| Crystal | Symmetry | System | Method | Result | measured |
|---|---|---|---|---|---|
| scandium vanadium oxide (ScVO₄) | Cmcm, orthorhombic | - | PBEsol, quasi-harmonic to first order, at constant pressure, with the electrons' part, if any | isobaric heat capacity C_p at 300 K (PBEsol) 110.4 J/(mol K) | - |
| Ca₂PI | R-3m, rhombohedral | - | PBEsol | orientation-averaged linear thermal expansion coefficient α_L(300 K) 18.49 ppm/K; average Grüneisen parameter at 300 K 1.480; C_P(T = 300 K) 96.56 J/(mol K); third-law entropy at 298.15 K 144.72 J/(mol K) | - |
| calcium aluminum thorium oxide (CaAl₂ThO₆) | Pmn2₁, orthorhombic | - | PBEsol, quasi-harmonic to first order, at constant pressure, with the electrons' part, if any | isobaric heat capacity C_p at 300 K (PBEsol) 188 J/(mol K) | - |
| AgCuAl₂ intermetallic | P-6m2, hexagonal | - | PET-OMAD-S (machine-learned potential) | third-law entropy at 298.15 K 140.52 J/(mol K) | - |
| Hf2ZrC3 | P-3m1 | - | PET-OMAD-S (machine-learned potential) | minimum optical phonon frequency ω_min at the Γ point (imaginary modes negative) 111.5 1/cm; orientation-averaged linear thermal expansion coefficient α_L(300 K) 5.467 ppm/K; CTE perpendicular to c at 300 K 6.159 ppm/K; c-axis coefficient of thermal expansion (CTE) at 300 K 4.083 ppm/K; average Grüneisen parameter at 300 K 1.441; C_P(T = 300 K) 115.38 J/(mol K) | - |
| Cs₂PoSeS | Imm2, orthorhombic | - | r2SCAN, harmonic, at constant volume | harmonic heat capacity at 298 K by r2SCAN 122.0 J/(mol K) | - |
| hexagonal close-packed La | - | - | PBEsol | C_P(T = 300 K) 26.13 J/(mol K); third-law entropy at 298.15 K 61.47 J/(mol K) | La (Mg type): standard entropy = 13.6 cal/(mol K) (298 K); La (hexagonal, P63/mmc): heat capacity = 27.9 J/(mol K) (293 K) |
| silver telluride (Ag₂Te) | P2₁2₁2₁, orthorhombic | - | r2SCAN+rVV10, quasi-harmonic to first order, at constant pressure | C_P (r²SCAN, T = 300 K) 75.9 J/(mol K) | Ag2Te (P21/c): heat capacity = 88.7 J/(mol K) (298 K) |
| ordered YAs₀.₂₅P₀.₇₅ | Pm-3m, cubic | - | PET-OMAD-S (machine-learned potential) | orientation-averaged linear thermal expansion coefficient α_L(300 K) 13.38 ppm/K; average Grüneisen parameter at 300 K 1.870; C_P(T = 300 K) 47.24 J/(mol K); third-law entropy at 298.15 K 59.36 J/(mol K) | - |
| NaEr₂Hg₆ intermetallic | P6/mmm, hexagonal | - | PBEsol, quasi-harmonic to first order, at constant pressure, with the electrons' part, if any | isobaric heat capacity C_p at 300 K (PBEsol) 238.5 J/(mol K) | - |
| radium actinium niobium oxide (Ra₂AcNbO₆) | C2/m, monoclinic | - | PBEsol, harmonic, at constant volume | PBEsol harmonic phonon heat capacity C_V at 298 K 215 J/(mol K) | - |
| YNi2In | Fm-3m | - | a learned potential, harmonic, on a structure that the potential relaxed and DFT didn't | ω_upper/ω_lower of the lowest phonon gap (MLIP, 1 if none) 1.18; zero-point vibrational energy (ZPVE) from a machine-learning interatomic potential 25.1 meV/atom; vibrational entropy at 298 K from a machine-learning potential 151.2 J/(mol K) | - |
| Heusler AlPd₂Hf | - | pressure: 16 GPa | PET-OMAD-S (machine-learned potential) | minimum optical phonon frequency ω_min at the Γ point (imaginary modes negative) 113.2 1/cm; orientation-averaged linear thermal expansion coefficient α_L(300 K) 8.291 ppm/K; average Grüneisen parameter at 300 K 2.170; C_P(T = 300 K) 95.28 J/(mol K); third-law entropy at 298.15 K 144.92 J/(mol K) | AlPd2Hf (cubic Heusler, Fm-3m) at ambient pressure: linear thermal expansion coefficient = 14 10⁻⁶/K (293 to 723 K, high-temperature powder x-ray diffraction) |
| NaHF2 | R-3m | - | PBEsol | minimum optical phonon frequency ω_min at the Γ point (imaginary modes negative) 152.3 1/cm; orientation-averaged linear thermal expansion coefficient α_L(300 K) 30.80 ppm/K; CTE perpendicular to c at 300 K 43.72 ppm/K; c-axis coefficient of thermal expansion (CTE) at 300 K 4.958 ppm/K; average Grüneisen parameter at 300 K 1.210; C_P(T = 300 K) 70.72 J/(mol K) | heat capacity = 75 J/(mol K) (298.15 K, evaluated compilation) |
| LiCu2Si | Fm-3m | - | PBEsol | minimum optical phonon frequency ω_min at the Γ point (imaginary modes negative) 139.3 1/cm; orientation-averaged linear thermal expansion coefficient α_L(300 K) 17.52 ppm/K; average Grüneisen parameter at 300 K 1.965; C_P(T = 300 K) 90.12 J/(mol K); third-law entropy at 298.15 K 107.96 J/(mol K) | - |
| KNa(N3)2 | C2/m | - | PBEsol, harmonic | upper bound over lower bound of the lowest phononic bandgap from DFT-PBEsol (taken as 1 without a gap) 2.52; PBEsol zero-point energy 90.4 meV/atom; S_vib (298 K, PBEsol) 213.6 J/(mol K) | - |
| YAg | Pm-3m | - | PBEsol | orientation-averaged linear thermal expansion coefficient α_L(300 K) 13.14 ppm/K; average Grüneisen parameter at 300 K 1.642; C_P(T = 300 K) 50.86 J/(mol K); third-law entropy at 298.15 K 94.38 J/(mol K) | - |
| scandium magnesium rhodium phosphide (ScMg₄Rh₆P₆) | Im-3m, cubic | - | a learned potential, quasi-harmonic to first order, at constant pressure, on a structure that the potential relaxed and DFT didn't | molar heat capacity C_p at 300 K using a machine-learning force field 386 J/(mol K) | - |
| LiRhGa2 | Fm-3m | - | PBEsol | minimum optical phonon frequency ω_min at the Γ point (imaginary modes negative) 165.9 1/cm; orientation-averaged linear thermal expansion coefficient α_L(300 K) 14.70 ppm/K; average Grüneisen parameter at 300 K 1.921; C_P(T = 300 K) 93.88 J/(mol K); third-law entropy at 298.15 K 127.36 J/(mol K) | - |
| D022 Ga₃Nb | - | - | PBEsol, quasi-harmonic to first order, at constant pressure, with the electrons' part, if any | isobaric heat capacity C_p at 300 K (PBEsol) 96.4 J/(mol K) | - |
| lutetium iron boride (LuFeB₄) | Cmmm, orthorhombic | - | PBEsol, quasi-harmonic to first order, at constant pressure, with the electrons' part, if any | isobaric heat capacity C_p at 300 K (PBEsol) 97.8 J/(mol K) | - |
| cesium copper selenide (CsCuSe) | Cmcm, orthorhombic | element: Cu | PBEsol, harmonic | upper bound over lower bound of the lowest phononic bandgap from DFT-PBEsol (taken as 1 without a gap) 1.28; PBEsol zero-point energy 19.6 meV/atom; S_vib (298 K, PBEsol) 147.6 J/(mol K); PBEsol harmonic phonon heat capacity C_V at 298 K 72.3 J/(mol K); phonon band centre of the Cu sublattice (DFT-PBEsol) 143 1/cm; DFT-PBEsol per-axis ⟨u²⟩^(1/2) of Cu at T = 298 K 0.159 Å | - |
| ordered Sr₀.₅Ca₀.₅Mg₂Sb₂ | C2/m, monoclinic | - | PET-OMAD-S (machine-learned potential) | orientation-averaged linear thermal expansion coefficient α_L(300 K) 14.92 ppm/K; average Grüneisen parameter at 300 K 1.300; C_P(T = 300 K) 120.75 J/(mol K); third-law entropy at 298.15 K 187.15 J/(mol K) | - |
| rubidium manganese fluoride (Rb₅Mn₆F₁₇) | Immm, orthorhombic | - | a learned potential, quasi-harmonic to first order, at constant pressure, on a structure that the potential relaxed and DFT didn't | molar heat capacity C_p at 300 K using a machine-learning force field 644 J/(mol K) | - |